When C2MoSiTi2 (P3m1) is calculated with DFT (r2SCAN), the theoretical VBM–CBM gap is 0.00 eV. When InNiO6Sr3 (C2/c) is calculated with r²SCAN+U, the modulus of rigidity is 62.9 GPa, the Young's modulus is 160 GPa, the Poisson coefficient is 0.28, the ρ is 5.93 g/cc, the bulk modulus B is 118 GPa and the universal anisotropy index A^U is 0.42. When B2 barium selenide is calculated with r²SCAN+rVV10, the band-gap shift per unit pressure is -34.2 meV/GPa, the theoretical dE_g/d ln V is 1.55 eV, the theoretical dE_g^dir/d ln V is 2.10 eV and the bulk modulus B is 45.3 GPa. Experiment gives BaSe (Fm-3m) a bulk modulus of 39.6 GPa (298 K, isothermal). We ran r²SCAN+rVV10 on monolayer PdSe2 contacted by Ag (111) and found that its unrelaxed W_sep is 0.927 J m-2, its interfacial separation d_int is 2.40 Å, its contact work function is 4.55 eV and its vacuum level shift on adding the 2D layer is 0.127 eV. When Cl6Cs2MnSn (Fm-3m) is calculated with r²SCAN+U+rVV10, the energy above the convex hull is 15 meV/atom, the ρ is 3.63 g/cc and the formation enthalpy with spin-orbit coupling is -1.801 eV/atom. We ran DFT (r2SCAN) on O5Pb3Ti (P21) and found that its ρ is 7.66 g/cc, its E_hull (compound itself excluded from the hull) is 32 meV/atom and its energy of cohesion is 4.97 eV/atom. When Al5AsN2P2 (I-4m2) is calculated with DFT (LDA) (remark: without LO-TO splitting), the highest optical phonon frequency at Γ is 613 cm-1. We ran DFT (r2SCAN) on the (1 1 0) facet of Au3NiSc4 (P4/mmm) (no spin) and found that its electron work function is 3.59 eV. We ran PBEsol ΔSCF, scaled to measurement on BaAl2O4 (P6322) (remark: in a strongly distorted host) and found that its estimated energy of the first Ce³⁺ 4f–5d absorption band is 3.99 eV. When Hf2KN3 (P-3m1) is calculated with hybrid DFT (HSE06), the theoretical VBM–CBM gap is 2.76 eV. We ran r²SCAN+rVV10 on the Fm-3m KF (100)/Cmc21 K2S3 (010) interface and found that its work of separation is 0.357 J m-2, its shortest nearest-neighbour distance across the interface is 2.58 Å and its potential step due to the interface dipole is -0.156 eV. We ran hybrid DFT (HSE06) on substitutional Ge adjacent to substitutional Se in diamond cubic silicon (Fd-3m) and found that its (2+/1+) defect level above the top of the valence band is 0.57 eV, its (2+/1+) defect level below the bottom of the conduction band is 0.58 eV, its (1+/0) defect level above the top of the valence band is 0.92 eV and its (1+/0) defect level below the bottom of the conduction band is 0.22 eV. When the (1 1 0) facet of Hf5In (P4/mmm) (8.8 Å film) is calculated with MS-B86bl (remark: doubtful: it includes the strain energy of another functional's geometry), the surface energy per unit area is 1.61 J m-2. When Ag2Au9In (P4/mmm) is calculated with DFT (r2SCAN), the ħω_p is 7.59 eV, the Fermi velocity v_F (rms) is 11.7 ×10⁵ m/s, the bulk resistivity × electron mean free path is 10.2 ×10⁻¹⁶ Ω m², the minimum plasma energy ħω_p is 7.58 eV, the maximum plasma energy ħω_p is 7.60 eV and the best-axis ρλ is 10.1 ×10⁻¹⁶ Ω m². When CuPt (Pmmn) (on the lattice of PtPd) is calculated with rMS-RPBEl, the DOS within ~0.2 eV of E_F is 0.964 states/eV per atom and the mean Fermi speed is 3.325 10⁵ m/s. We ran r²SCAN shifted to the HSE06 gap on rubidium tellurate (C2/m) and found that its principal index of refraction at λ = 589 nm with vibration direction 40° from c is 1.66, its n_b(589 nm) is 1.66 and its index of refraction at 589 nm along a principal axis tilted 14° from a is 1.67.